DFT results

[DFT (r2SCAN)] Yb5Pb3 (P63/mcm): density = 9.89 g/cm³
[DFT (r2SCAN)] NaZnAl2N3 (Pnc2): density = 3.82 g/cm³, energy above competing phases = 31 meV/atom, cohesive energy = 4.40 eV/atom
[DFT (r2SCAN)] ReN (F-43m): density = 13.80 g/cm³, cohesive energy = 5.71 eV/atom, states at Fermi level = 0.784 per eV per atom
[r2SCAN+rVV10] amorphous Si36Al35Ti22P7 oxide (remark: a learned potential made the glass): density = 2.79 g/cm³
[r2SCAN+rVV10] MgVN2 (P21/c): density = 3.49 g/cm³, cohesive energy = 5.21 eV/atom, states at Fermi level = 0.031 per eV per atom
[r2SCAN+rVV10] amorphous Hf0.56Nb0.22La0.16Y0.06O2 (remark: a learned potential made the glass): density = 7.392 g/cm³, Young's modulus = 114.388 GPa, mean coordination of the cations = 6.375, mean bond length = 2.164 Å, formation energy = -3.556 eV/atom
[DFT (r2SCAN)] Zr2Co2Li (Immm): density = 6.549 g/cm³, mean distance to the nearest neighbour = 2.437 Å, lattice constant a = 4.078 Å, lattice constant b = 5.265 Å, lattice constant c = 7.257 Å, mean distance from the Li site to its 4 nearest neighbours = 2.534 Å
[r2SCAN+rVV10] amorphous Si0.56Ge0.25Zn0.12Ti0.07O1.88 (remark: a learned potential made the glass): density = 2.885 g/cm³, Young's modulus = 53.232 GPa, mean coordination of the cations = 4.034, mean bond length = 1.710 Å, formation energy = -2.517 eV/atom
[DFT (PBEsol)] NpS (neptunium monosulfide) (Fm-3m): density = 11.25 g/cm³, mean distance to the nearest neighbour = 2.708 Å, lattice constant a = 5.416 Å, mean distance from the S site to its 6 nearest neighbours = 2.708 Å [experiment: a = 5.527 Å (300 K)]
[r2SCAN+rVV10] Nb2MoO8 (Cmm2), no spin: density = 5.19 g/cm³, cohesive energy = 6.48 eV/atom
[hybrid DFT (HSE06)] Mg2Pb3SSe4 (R3m): density = 5.189 g/cm³, mean distance to the nearest neighbour = 2.714 Å, lattice constant a = 4.279 Å, lattice constant c = 61.63 Å, mean distance from the Pb site to its 4 nearest neighbours = 2.932 Å
[r2SCAN+rVV10] Mo(O2)F5 (Immm): density = 3.07 g/cm³
[r2SCAN+rVV10] amorphous Hf0.92Al0.08OxNy (N/(N+O) = 0.27) (remark: a learned potential made the glass): density = 9.50 g/cm³
[DFT (r2SCAN)] Co3Ga7 (Im-3m): density = 7.52 g/cm³
[DFT (r2SCAN)] AcRu2Ge2 (Fddd): density = 9.19 g/cm³, energy above competing phases = 34 meV/atom, cohesive energy = 5.44 eV/atom, states at Fermi level = 0.48 per eV per atom
[r2SCAN+rVV10] amorphous Ge38Sb28Te34 (remark: a learned potential made the glass): density = 5.723 g/cm³, Young's modulus = 34.557 GPa, mean coordination = 3.137, mean bond length = 2.717 Å, formation energy = 0.090 eV/atom